Ga7P4Sb3 in R3m
functional: PET-OMAD-S (machine-learned potential)
mean atomic volume: 23.5 Å^3/atom

AlB2N3 in P-4m2, at 3 GPa
functional: HSE06
length of lattice vector a: 2.690 Å
lattice parameter c: 11.81 Å
theoretical density: 3.521 g/cc
mean nearest-neighbour (NN) spacing: 1.652 Å
minimum first-shell distance around N: 1.600 Å
distance from N to its farthest first-shell neighbor: 1.803 Å

CuMn$_2$Ge$_2$ in Pmma
functional: r2SCAN
mean atomic volume: 14.5 Å^3/atom

In0.5Al0.0625Ga0.4375As0.75P0.25/InAs0.375P0.625 on InP(110)
functional: HSE06+SOC
electron barrier from In$_{0.5}$Al$_{0.0625}$Ga$_{0.4375}$As$_{0.75}$P$_{0.25}$ into InAs$_{0.375}$P$_{0.625}$: 0.029 eV
hole barrier from In$_{0.5}$Al$_{0.0625}$Ga$_{0.4375}$As$_{0.75}$P$_{0.25}$ into InAs$_{0.375}$P$_{0.625}$: 0.077 eV
theoretical band gap E$_g$ of In$_{0.5}$Al$_{0.0625}$Ga$_{0.4375}$As$_{0.75}$P$_{0.25}$: 0.871 eV
theoretical band gap E$_g$ of InAs$_{0.375}$P$_{0.625}$: 0.977 eV

NiTi$_2$ in I4/mmm
functional: EAM (force field)
mean atomic volume: 15.4 Å^3/atom
experiment: NiTi2 (Fd-3m): volume 14.94 Å³/atom (diffraction)

SrLaOsO6 in P-31c
functional: r2SCAN
magnetic moment on the osmium atom: 0.44 μB
magnetic moment on the oxygen atom: 0.03 μB

Tl-2212 (Cu$_2$CaBa$_2$Tl$_2$O$_8$)
functional: r2SCAN+U
principal EFG component V$_{zz}$ at the Tl site: -26.5 ×10²¹ V/m²
asymmetry parameter of the electric field gradient at Tl: 0.00
principal EFG component V$_{zz}$ at the Ba site: 7.35 ×10²¹ V/m²
asymmetry parameter of the electric field gradient at Ba: 0.00
Ba quadrupolar coupling magnitude: 42.0 MHz
highest Ba NQR frequency: 21.0 MHz

Nb4GeSiN2 in P-6m2
functional: PET-OMAD-S (machine-learned potential)
lowest Γ-point phonon frequency excluding acoustic modes (imaginary reported as negative): 100.3 1/cm